DFT results

Rb4K4SeS3 [Pm, no. 6] by PBEsol => enthalpy of formation -1.07 eV per atom
C4H12BrN [P4/nmm] by r2SCAN+rVV10 => enthalpy of formation -0.24 eV per atom
Ca5Au2Zn [I4/mcm, no. 140] by r2SCAN => enthalpy of formation -0.55 eV per atom
BaV2O5(SeO3) [Pnma, no. 62] by HSEsol => enthalpy of formation -2.25 eV per atom
Ca2MnPt4Ge3 [P-4m2, no. 115] by r2SCAN => enthalpy of formation -0.84 eV per atom
MgCd2ZnSe4 [P-42m, no. 111] by r2SCAN => enthalpy of formation -0.95 eV per atom
Rb2Na2HgAs2 [R-3m, no. 166] by r2SCAN+rVV10 => enthalpy of formation -0.47 eV per atom
HfMnRu2 [Fm-3m] by r2SCAN => enthalpy of formation -0.44 eV per atom
VNb2 [Cmmm] by HSE06 => enthalpy of formation 0.06 eV per atom
Mg3In2 [R-3m, no. 166] by r2SCAN => enthalpy of formation -0.08 eV per atom
TaWMnSi6 [I4mm, no. 107] by r2SCAN => enthalpy of formation -0.28 eV per atom
RaSrAm2O6 [P21/m, no. 11] by r2SCAN => enthalpy of formation -3.03 eV per atom
cotunnite-type MnF2 by r2SCAN+U => enthalpy of formation -2.90 eV per atom [lab value: MnF2 (P42/mnm): formation enthalpy -795.5 kJ/mol, or -2.748 eV/atom (298 K)]
ThCu5In [Pnma, no. 62] by r2SCAN => enthalpy of formation -0.23 eV per atom
mullite-type Bi2Fe4O9 by r2SCAN => enthalpy of formation -1.55 eV per atom
HfNiRuZn [Pmmm] by r2SCAN => enthalpy of formation -0.47 eV per atom
YTiCu6 [Pmm2] by WC (remark: doubtful: it includes the strain energy of another functional's geometry) => enthalpy of formation -0.10 eV per atom
Mg3Cd [P63/mmc, no. 194] by HSE06 => enthalpy of formation -0.07 eV per atom [lab value: formation enthalpy -22.6 kJ/mol for Mg3Cd (298 K)]
Y2CdCu3 [P4mm] by HSE06 (remark: doubtful: it includes the strain energy of another functional's geometry) => enthalpy of formation -0.20 eV per atom
Ti6CoGa2 [P-62m, no. 189] by r2SCAN+rVV10 => enthalpy of formation -0.39 eV per atom
C12H14N4O6Hg [P-1, no. 2] by r2SCAN+D3(BJ) => enthalpy of formation -0.39 eV per atom
TiVO3 [R3c, no. 161] by r2SCAN+U => enthalpy of formation -2.89 eV per atom
Ba2BiFeO6 [Fm-3m, no. 225] by r2SCAN+U => enthalpy of formation -2.18 eV per atom
TiTaO4 [Cmmm, no. 65] by r2SCAN+U => enthalpy of formation -3.19 eV per atom
Sc2Sn [P63/mmc, no. 194] by r2SCAN+rVV10 => enthalpy of formation -0.63 eV per atom
ScPd2InGa2 [P-3m1, no. 164] by r2SCAN => enthalpy of formation -0.64 eV per atom
Sn2Zn3Se2Te3 [Imm2, no. 44] by r2SCAN => enthalpy of formation -0.28 eV per atom
CsErZnTe3 [Cmcm, no. 63] by BEEF-vdW => enthalpy of formation -1.11 eV per atom
C12H12Br2N4O3 [P21, no. 4] by r2SCAN+rVV10 => enthalpy of formation -0.23 eV per atom
Pt2Al3 [P-3m1, no. 164] by B3LYP => enthalpy of formation -1.25 eV per atom [lab value: formation enthalpy -475 kJ/mol (quoted from the de Boer and Pretorius compilations)]
RbPb4(AsO4)3 [P63, no. 173] by r2SCAN+rVV10 => enthalpy of formation -1.56 eV per atom
TiNbN2 [R-3m, no. 166] by optPBE-vdW => enthalpy of formation -1.50 eV per atom